Computed values

## H2NaO4P [P21/c]
DFT-HSE06 results
calculated minimum direct band gap: 7.35 eV
calculated band gap with SOC: 7.27 eV

## Mn3O4 [I41/amd], on the r2SCAN+U structure
PBE0 results
calculated minimum direct band gap: 3.56 eV

## Ag2AlGaTe4 [I-4]
GW (G₀W₀@r²SCAN) results
calculated minimum direct band gap: 1.77 eV
renormalisation factor Z at the valence-band maximum: 0.77
CBM quasiparticle weight Z: 0.79
calculated band gap with SOC: 1.61 eV
calculated spin-orbit-corrected direct band-gap energy: 1.61 eV

## MnS4Sn [P2/m]
DFT-HSE06 results
calculated minimum direct band gap: 1.25 eV
calculated band gap with SOC: 0.94 eV

## MgSSeZn [P3m1]
DFT-HSE06 results
calculated minimum direct band gap: 3.09 eV

## CsZrSe2F [P21/m]
DFT-HSE06 results
calculated minimum direct band gap: 2.08 eV
calculated band gap with SOC: 1.98 eV

## CsHgPuS3 [Cmcm]
DFT-HSE06 results
calculated minimum direct band gap: 2.06 eV

## anatase TiO2 [I41/amd]
B3LYP results
calculated minimum direct band gap: 4.23 eV
expt.: smallest direct gap = 3.5 eV (anatase)

## C16H10F2O3 [P-1]
DFT-HSE06 results
calculated minimum direct band gap: 3.16 eV
calculated band gap with SOC: 3.10 eV

## MnBO3 [C2/c]
DFT-HSE06 results
calculated minimum direct band gap: 2.69 eV

## xenotime-type LuO4P
optB86b-vdW results
calculated minimum direct band gap: 5.99 eV
expt.: optical gap = 8.6 eV (host exciton creation energy)

## PaPuO6 [I4/m]
DFT-r2SCAN results
calculated minimum direct band gap: 1.54 eV
calculated band gap with SOC: 1.07 eV

## F4HgNa2 [I41/amd]
DFT-r2SCAN results
calculated minimum direct band gap: 3.16 eV
calculated band gap with SOC: 2.68 eV

## LiSm2Te5Y [Cmc21]
DFT-r2SCAN results
remark: 4f levels left out
calculated minimum direct band gap: 0.98 eV

## CdO [P63/mmc]
DFT-r2SCAN results
calculated minimum direct band gap: 0.46 eV
expt.: CdO (Fm-3m): smallest direct gap = 2.29 eV (polycrystal, optical, degenerate n-type, annealed at 1000 C, Burstein shifted, photocurrent spectroscopy)

## CuCd2TeO6 [C2/m]
DFT-r2SCAN results
calculated minimum direct band gap: 1.41 eV
calculated band gap with SOC: 1.38 eV